gamma-Fe2SiO4 (Fd-3m): theory against experiment

Volume
- calculated, PBE: 10.04 Å³/atom
- calculated, LDA: 9.427 Å³/atom
- calculated, HSE06: 9.96 Å³/atom
- calculated, SevenNet-l3i5 (machine-learned potential): 10.34 Å³/atom
- calculated, r2SCAN+U: 10.03 Å³/atom
- calculated, PET-OMat-S (machine-learned potential): 10.3 Å³/atom
- calculated, CHGNet 0.3.0 (machine-learned potential): 10.46 Å³/atom
- calculated, PBE+U: 10.37 Å³/atom
- calculated, PBEsol: 9.695 Å³/atom
- calculated, r2SCAN: 9.77 Å³/atom
- experiment: 9.98 Å³/atom (296 K, diffraction)
- experiment: 9.98 Å³/atom (293 K, diffraction)

Shear modulus
- calculated, r2SCAN+U: 66 GPa
- experiment: 73.6 GPa (ultrasonic interferometry)

Heat capacity at 300 K
- calculated, r2SCAN+U, quasi-harmonic to first order, at constant pressure, with the electrons' part, if any: 127.4 J/(K mol Fe2SiO4)
- experiment: 131.1 J/(mol K) (heat capacity, 298 K, PPMS relaxation calorimetry)

Bulk modulus
- calculated, r2SCAN+U: 200 GPa
- experiment: 197 GPa (spinel, pressure derivative assumed 4, static compression XRD)
- experiment: 196 GPa (single crystal, single-crystal X-ray diffraction in a diamond cell)
- experiment: 193 GPa (γ, spinel, adiabatic, ultrasonic)
- experiment: 207 GPa (spinel (ringwoodite), anhydrous, K' fixed at 4.8)

Lattice constant a
- calculated, PBE: 8.253 Å
- calculated, PBEsol: 8.158 Å
- calculated, LDA: 8.08 Å
- experiment: 8.23 Å (γ (spinel), 300 K, X-ray diffraction)
- experiment: 8.235 Å (gamma (spinel), powder, 298 K, X-ray diffraction in diamond anvil cell)

Density
- calculated, PBE+U: 4.66 g/cm³
- calculated, r2SCAN: 4.95 g/cm³
- calculated, LDA: 5.128 g/cm³
- calculated, PBE: 4.816 g/cm³
- calculated, PBEsol: 4.936 g/cm³
- calculated, HSE06: 4.85 g/cm³
- calculated, r2SCAN+U: 4.82 g/cm³
- experiment: 4.848 g/cm³ (γ, 298 K)
- experiment: 4.85 g/cm³ (spinel)
- experiment: 4.849 g/cm³ (γ (spinel), 296 K, X-ray diffraction)

Grüneisen parameter at 300 K
- calculated, r2SCAN+U, quasi-harmonic to first order: 1.28
- experiment: 1.29 (spinel, thermodynamic gamma from measured heat capacity, calorimetry)

Formation energy
- calculated, PBE+U: -2.198 eV/atom
- calculated, PBE: -1.674 eV/atom
- calculated, LDA: -1.973 eV/atom
- calculated, HSE06: -2.145 eV/atom
- calculated, r2SCAN: -2.021 eV/atom
- calculated, PBEsol: -1.776 eV/atom
- calculated, r2SCAN+U: -2.187 eV/atom
- experiment: -350 kcal/mol, or -2.17 eV/atom (formation enthalpy, spinel, 298 K)